Calculated properties

According to PET-MAD-S 1.6 (machine-learned potential), B1 vanadium carbide has a volume of 8.9 Å3/atom. When it is measured, the volume is 9.14 Å³/atom (diffraction). At the r²SCAN level, zinc-blende calcium sulfide shows a volume of 31.0 Å3/atom. Measurements on CaS (Fm-3m) find a volume of 23.03 Å³/atom (diffraction). At the r²SCAN+U level, K4Mg3VF12 (#229) shows a volume of 13.0 Å3/atom. According to r²SCAN, Zr2CoGe (#11) has a volume of 17.8 Å3/atom. According to HISS, PdCo2Sn4 (#12) (+0.8% isotropic strain within the (100) plane) has a volume of 18.1 Å3/atom. According to DFT-LDA, wurtzite indium antimonide (#186) (uniaxial strain ∥ [0001]: +1.5%) has a volume of 33.4 Å3/atom. Experimentally, unstrained InSb (F-43m) has a volume of 34.12 Å³/atom (diffraction). According to r²SCAN, W7Mo (#166) has a volume of 15.9 Å3/atom. According to r²SCAN, Cu2MnSe4 (#74) has a volume of 19.8 Å3/atom. At the r²SCAN level, Fe3PtNi12 (#123) shows a volume of 11.1 Å3/atom. At the HSE level, Sr3InP3 (#62) shows a volume of 27.7 Å3/atom. When Sr3InP3 (Pnma) is measured, the volume is 27.47 Å³/atom (diffraction). According to DFT-LDA, TlGaCl6 (#5) has a volume of 23.8 Å3/atom. According to r²SCAN+rVV10, SrAl2Te4 (#66) has a volume of 33.1 Å3/atom. At the r²SCAN level, Ca2Sn2SiP (P4mm) shows a volume of 26.6 Å3/atom. At the r²SCAN level, CuAu5Zn4 (#123) shows a volume of 15.4 Å3/atom. At the r²SCAN level, LaRuGe (#129) shows a volume of 22.2 Å3/atom. At the r²SCAN level, RaMgSi (#129) shows a volume of 30.0 Å3/atom. According to r²SCAN, YNi4As2 (#136) has a volume of 13.9 Å3/atom. At the r²SCAN level, LaPtCuSn2 (#11) shows a volume of 22.1 Å3/atom. At the r²SCAN level, RbNF6 (#148) shows a volume of 13.5 Å3/atom. At the PET-MAD-S 1.6 (machine-learned potential) level, Sr2Ir2AlSi (#99) shows a volume of 23.8 Å3/atom. According to r²SCAN, Li6CaBr8 (#225) has a volume of 23.1 Å3/atom. At the r²SCAN+rVV10 level, In4IBr3 (#65) shows a volume of 36.5 Å3/atom. At the r²SCAN level, Ti2Pt3Si4 (#64) shows a volume of 14.8 Å3/atom. According to PET-OMat-S (machine-learned potential), Sc8MgZn3Ga4 (#221) has a volume of 19.2 Å3/atom. At the DFT-LDA level, Co2AlSn2 (#164) shows a volume of 15.4 Å3/atom. At the r²SCAN+U level, Ruddlesden–Popper Sr2FeO3F shows a volume of 14.0 Å3/atom. Experimentally, it has a volume of 14.05 Å³/atom (293 K, diffraction). At the r²SCAN level, silver indium selenide (#156) shows a volume of 28.4 Å3/atom. In experiments on AgInSe2 (I-42d), the volume is 27.00 Å³/atom (diffraction). According to GGA-PBEsol, In3AlP3As (#38) (+2.4% isotropic strain within the (010) plane) has a volume of 25.5 Å3/atom. According to r²SCAN, LuYCo2C2 (#115) has a volume of 14.8 Å3/atom. At the GGA-PBEsol level, Zr2PdAu3Al2 (#156) shows a volume of 17.8 Å3/atom. According to r²SCAN, YMgSn2 (I-42m) has a volume of 25.0 Å3/atom. At the GGA-PBEsol level, Ba2SrNb2O8 (R-3m) shows a volume of 16.6 Å3/atom.